Computed values

NaInF4 [P3_1] by DFT (r2SCAN) -> band-gap shift per unit pressure 22.3 meV/GPa, computed bandgap volume deformation potential αV -1.27 eV, computed logarithmic volume derivative of the minimum direct bandgap -1.27 eV, bulk modulus B 57.1 GPa
Ga3O3N [P-6] by DFT (r2SCAN) -> band-gap shift per unit pressure 38.6 meV/GPa, computed bandgap volume deformation potential αV -5.73 eV, computed logarithmic volume derivative of the minimum direct bandgap -5.73 eV, bulk modulus B 149 GPa
K3La(AsO4)2 [P2_1] by DFT (r2SCAN) -> band-gap shift per unit pressure 73.1 meV/GPa, computed bandgap volume deformation potential αV -3.53 eV, computed logarithmic volume derivative of the minimum direct bandgap -3.36 eV, bulk modulus B 48.3 GPa
AgP3Se6 [C2] by r2SCAN+rVV10 -> band-gap shift per unit pressure -159 meV/GPa, computed bandgap volume deformation potential αV 3.56 eV, computed logarithmic volume derivative of the minimum direct bandgap 1.54 eV, bulk modulus B 22.4 GPa
In2Te5 [I4/m] by r2SCAN+rVV10 -> band-gap shift per unit pressure -152 meV/GPa, computed bandgap volume deformation potential αV 3.25 eV, computed logarithmic volume derivative of the minimum direct bandgap 2.58 eV, bulk modulus B 21.3 GPa
ZnSe2O5 [Pbcn] by DFT (r2SCAN) -> band-gap shift per unit pressure 6.7 meV/GPa, computed bandgap volume deformation potential αV -0.46 eV, computed logarithmic volume derivative of the minimum direct bandgap -0.46 eV, bulk modulus B 69.0 GPa
K6InF12 [R-3] by DFT (r2SCAN) -> band-gap shift per unit pressure 1.5 meV/GPa, computed bandgap volume deformation potential αV -0.04 eV, computed logarithmic volume derivative of the minimum direct bandgap 0.00 eV, logarithmic derivative of the magnetic moment with respect to volume 0.02, bulk modulus B 28.1 GPa
PdSeO3 [P2_1/m] by r2SCAN+rVV10 -> band-gap shift per unit pressure 20.1 meV/GPa, computed bandgap volume deformation potential αV -0.58 eV, computed logarithmic volume derivative of the minimum direct bandgap -1.44 eV, bulk modulus B 28.8 GPa
brownmillerite Ca2Al2O5 by DFT (r2SCAN) -> band-gap shift per unit pressure 28.6 meV/GPa, computed bandgap volume deformation potential αV -4.44 eV, computed logarithmic volume derivative of the minimum direct bandgap -4.44 eV, bulk modulus B 155 GPa
CaGeP2 [I-42d] by DFT (r2SCAN) -> band-gap shift per unit pressure -71.6 meV/GPa, computed bandgap volume deformation potential αV 3.10 eV, computed logarithmic volume derivative of the minimum direct bandgap 0.17 eV, bulk modulus B 43.3 GPa
BaSr2RhO5 [Immm] by DFT (r2SCAN) -> band-gap shift per unit pressure -3.5 meV/GPa, computed bandgap volume deformation potential αV 0.41 eV, computed logarithmic volume derivative of the minimum direct bandgap -0.23 eV, logarithmic derivative of the magnetic moment with respect to volume 0.86, bulk modulus B 117 GPa
MgCd2O3 [Cc] by DFT (r2SCAN) -> band-gap shift per unit pressure 7.8 meV/GPa, computed bandgap volume deformation potential αV -0.87 eV, computed logarithmic volume derivative of the minimum direct bandgap -0.87 eV, bulk modulus B 112 GPa
panichiite ((NH4)2SnCl6) by r2SCAN+rVV10 -> band-gap shift per unit pressure -58.2 meV/GPa, computed bandgap volume deformation potential αV 1.28 eV, computed logarithmic volume derivative of the minimum direct bandgap 1.28 eV, bulk modulus B 21.9 GPa; vs experiment: bulk modulus = 13.6 GPa (single crystal, 292 K, from single-crystal elastic constants)
Li2In2SiSe6 [Cc] by r2SCAN+rVV10 -> band-gap shift per unit pressure -18.1 meV/GPa, computed bandgap volume deformation potential αV 0.50 eV, computed logarithmic volume derivative of the minimum direct bandgap 0.50 eV, bulk modulus B 27.9 GPa
CH10Cl3MnNO2 [P2_1/c] by r2SCAN+U+rVV10 -> band-gap shift per unit pressure 87.0 meV/GPa, computed bandgap volume deformation potential αV -1.68 eV, computed logarithmic volume derivative of the minimum direct bandgap -1.70 eV, logarithmic derivative of the magnetic moment with respect to volume 0.01, bulk modulus B 19.3 GPa
sillenite-type Bi12SiO20 by DFT (r2SCAN) -> band-gap shift per unit pressure -3.3 meV/GPa, computed bandgap volume deformation potential αV 0.21 eV, bulk modulus B 64.2 GPa; vs experiment: bulk modulus = 63 GPa (powder, synchrotron X-ray diffraction under pressure)
Sc7Cl12 [R3] by DFT (r2SCAN) -> band-gap shift per unit pressure 17.2 meV/GPa, computed bandgap volume deformation potential αV -0.56 eV, computed logarithmic volume derivative of the minimum direct bandgap -0.66 eV, logarithmic derivative of the magnetic moment with respect to volume 0.69, bulk modulus B 32.6 GPa
ferruccite (NaBF4) [Cmcm] by DFT (r2SCAN) -> band-gap shift per unit pressure 157 meV/GPa, computed bandgap volume deformation potential αV -4.57 eV, computed logarithmic volume derivative of the minimum direct bandgap -5.10 eV, bulk modulus B 29.1 GPa
AlW3O8 [P-1] by r2SCAN+U -> band-gap shift per unit pressure -7.9 meV/GPa, computed bandgap volume deformation potential αV 1.74 eV, computed logarithmic volume derivative of the minimum direct bandgap 1.14 eV, logarithmic derivative of the magnetic moment with respect to volume 2.85, bulk modulus B 219 GPa
CrGeSe3 [R-3] by r2SCAN+rVV10 -> band-gap shift per unit pressure -45.1 meV/GPa, computed bandgap volume deformation potential αV 1.35 eV, computed logarithmic volume derivative of the minimum direct bandgap 0.84 eV, logarithmic derivative of the magnetic moment with respect to volume 0.19, bulk modulus B 29.9 GPa
NaBaFe2F9 [P2_1/c] by r2SCAN+U -> band-gap shift per unit pressure -20.1 meV/GPa, computed bandgap volume deformation potential αV 1.06 eV, computed logarithmic volume derivative of the minimum direct bandgap 1.07 eV, logarithmic derivative of the magnetic moment with respect to volume 0.02, bulk modulus B 52.6 GPa
YbNiO3 perovskite [P2_1/c] by r2SCAN+U -> band-gap shift per unit pressure 2.9 meV/GPa, computed bandgap volume deformation potential αV -0.57 eV, computed logarithmic volume derivative of the minimum direct bandgap -0.71 eV, logarithmic derivative of the magnetic moment with respect to volume 0.80, bulk modulus B 195 GPa
SiTe [Cm] by r2SCAN+rVV10 -> band-gap shift per unit pressure 27.5 meV/GPa, computed bandgap volume deformation potential αV -0.47 eV, computed logarithmic volume derivative of the minimum direct bandgap 1.16 eV, bulk modulus B 16.9 GPa
Sr4Nb3O10(PO4) [P1] by DFT (r2SCAN) -> band-gap shift per unit pressure -65.4 meV/GPa, computed bandgap volume deformation potential αV 5.76 eV, computed logarithmic volume derivative of the minimum direct bandgap 3.16 eV, bulk modulus B 88.0 GPa
InGaS3 [Cmc21] by r2SCAN+rVV10 -> band-gap shift per unit pressure -7.7 meV/GPa, computed bandgap volume deformation potential αV 0.26 eV, computed logarithmic volume derivative of the minimum direct bandgap 0.83 eV, bulk modulus B 33.9 GPa
C18H10Ca2CuO14 [P-1] by r2SCAN+rVV10 -> band-gap shift per unit pressure 6.7 meV/GPa, computed bandgap volume deformation potential αV -0.17 eV, computed logarithmic volume derivative of the minimum direct bandgap 0.78 eV, bulk modulus B 25.8 GPa
CrTiSbO6 [P42nm] by r2SCAN+U -> band-gap shift per unit pressure -5.8 meV/GPa, computed bandgap volume deformation potential αV 1.29 eV, computed logarithmic volume derivative of the minimum direct bandgap 1.27 eV, logarithmic derivative of the magnetic moment with respect to volume 0.19, bulk modulus B 221 GPa